{"compound": "Ca₂Hf₃O₈", "space_group": "C2/m, No. 12", "system": "at a temperature of 600 K", "method": "r2SCAN", "phonon frequency below which 50% of the heat is carried for a grain size of 100 nm [cm-1]": 62, "phonon frequency below which 90% of the heat is carried for a grain size of 100 nm [cm-1]": 229}
{"compound": "Cu₂ScO₄", "space_group": "I4₁/a, No. 88", "method": "r2SCAN", "F_vib(50 K) [meV atom⁻¹]": 68, "F_vib(100 K) [meV atom⁻¹]": 67, "F_vib(200 K) [meV atom⁻¹]": 60, "F_vib(298 K) [meV atom⁻¹]": 46, "F_vib(600 K) [meV atom⁻¹]": -33, "F_vib(1000 K) [meV atom⁻¹]": -194}
{"compound": "NaLiCo₂Cl₆", "space_group": "C2/c, No. 15", "method": "r2SCAN+U+rVV10", "average Bader volume of Na [Å^3]": 8.7, "average Bader volume of Li [Å^3]": 3.8, "average Bader volume of Co [Å^3]": 13.0, "average Bader volume of Cl [Å^3]": 31.1}
{"compound": "BaRuSbO₆", "space_group": "P312, No. 149", "method": "r2SCAN and HSE06", "low-frequency dielectric constant": 12.5}
{"compound": "CaRh₂In₉", "space_group": "P6/mmm, No. 191", "method": "r2SCAN", "reflectivity at 450 nm [%]": 63, "reflectivity at 550 nm [%]": 66, "reflectivity at 633 nm [%]": 66, "reflectivity at 650 nm [%]": 66}
{"compound": "RbSeO3F", "space_group": "Pnma", "method": "r2SCAN", "valence-band separation E_v1 − E_v2 [eV]": 0.00}
{"compound": "K2Zn2Be3F12", "space_group": "P213", "method": "r2SCAN", "zz component of the Be electric-field-gradient tensor in its principal axis system [×10²¹ V/m²]": 0.076, "asymmetry parameter of the electric field gradient at Be": 0.54, "magnitude of the Be quadrupole coupling constant [MHz]": 0.098, "highest Be NQR frequency [MHz]": 0.051}
{"compound": "AgAs2", "space_group": "P21/c", "method": "r2SCAN", "valence-band separation E_v1 − E_v2 [eV]": 0.79}
{"compound": "SrGa₂O₄", "space_group": "P2₁/c, No. 14", "lab value": "SrGa2O4 (phase not stated): optical gap 4.7 eV (optical absorption)", "method": "r2SCAN", "calculated E_gap [eV]": 3.42}
{"compound": "ScInS₃", "system": "neutral vacancy on the scandium sublattice in a sheet, cell size N_atoms = 20", "method": "r2SCAN", "remark": "doubtful: the cell, or its vacuum, may be too small for this result", "electron affinity (EA) [eV]": 5.81}
{"compound": "C₁₄H₁₄N₄O₆", "space_group": "P1̄, No. 2", "method": "r2SCAN+rVV10 shifted to the HSE06 gap", "direct absorption edge (α = 1 μm⁻¹) [eV]": 3.77, "calculated onset–gap separation (E_onset − E_gap) [eV]": 0.33, "direct absorption edge (α = 10 μm⁻¹) [eV]": 4.73, "direct-transition absorption coefficient α(589 nm) [per μm]": 0.00, "photovoltaic efficiency limit of a 0.5 μm film from direct optical transitions [%]": 0.4}
{"compound": "CaNb₁₀O₁₈", "space_group": "Pc, No. 7", "method": "r2SCAN", "niobium 4d occupation number per atom": 3.1, "occupied Nb 4d band center relative to the valence band maximum [eV]": -3.89, "oxygen 2p occupation number per atom": 4.9, "occupied O 2p band center relative to the valence band maximum [eV]": -5.12}
{"compound": "FeS2", "space_group": "Pnnm", "system": "on the lattice of FeSe2", "lab value": "unstrained FeS2 (pyrite, cubic, Pa-3): highest zone-centre phonon 430 cm⁻¹ (single crystal, 300 K, micro-Raman)", "method": "PBEsol", "remark": "without LO-TO splitting", "top zone-centre optical mode [cm-1]": 357}
{"compound": "pyrite-type PtSb₂", "space_group": "Pa3̄, No. 205", "method": "HSE06 + SOC", "intrinsic Seebeck coefficient at 300 K [μV/K]": 153, "intrinsic Seebeck coefficient at 600 K [μV/K]": 113, "intrinsic Seebeck coefficient at 900 K [μV/K]": 80}
{"compound": "Y₃Mg₃Pd₂Pt", "space_group": "P6̄2m, No. 189", "method": "r2SCAN", "yttrium 4d occupation number per atom": 2.1, "occupied Y 4d band center relative to the Fermi level [eV]": -2.16, "palladium 4d occupation number per atom": 9.4, "occupied Pd 4d band center relative to the Fermi level [eV]": -3.46, "platinum 5d occupation number per atom": 9.3, "occupied Pt 5d band center relative to the Fermi level [eV]": -3.56}
{"compound": "NaInSe₂", "space_group": "I4₁/amd, No. 141", "method": "r2SCAN+rVV10", "ΔH_f [eV per atom]": -0.96}
{"compound": "AgSn₂Sb₃", "space_group": "P3̄m1, No. 164", "method": "r2SCAN", "bulk modulus B_0 [GPa]": 63}
{"compound": "La3NiRh", "space_group": "C2/m", "method": "r2SCAN", "perceptual lightness L*": 78, "a*": 0.00, "b*": 5, "CIELAB chroma": 5}
{"compound": "Hg₂Zn₄S₃Se₃", "space_group": "P3m1, No. 156", "method": "sX-LDA", "calculated E_gap [eV]": 1.30}
{"compound": "GaAlS3", "space_group": "Pnma", "method": "HSE06", "calculated minimum direct band gap [eV]": 3.83, "calculated E_g^SOC [eV]": 3.81}
{"compound": "Ba₂Pd₄AgGa₃", "space_group": "P4̄m2, No. 115", "method": "r2SCAN", "hyperbolic window width [eV]": 0.00, "mean ε2 over 800–2500 nm (interband only, no Drude term)": 34}
{"compound": "In4AlP3Sb2", "space_group": "Imm2", "system": "on the lattice of In4AlAs3Sb2", "method": "PET-OMat-S (machine-learned potential)", "lowest zone-center optical phonon frequency (negative if imaginary) [cm-1]": 39.41}
{"compound": "(111)-oriented MgWRu₂ surface", "space_group": "Fm3̄m, No. 225", "system": "Ru-terminated, with W beneath", "method": "r2SCAN", "vacuum work function [eV]": 4.63}
{"compound": "InTa2Se4", "space_group": "Imm2", "method": "r2SCAN+rVV10", "elastic constant C44 [GPa]": 11.3, "elastic constant C55 [GPa]": 50.0, "elastic constant C66 [GPa]": 11.9}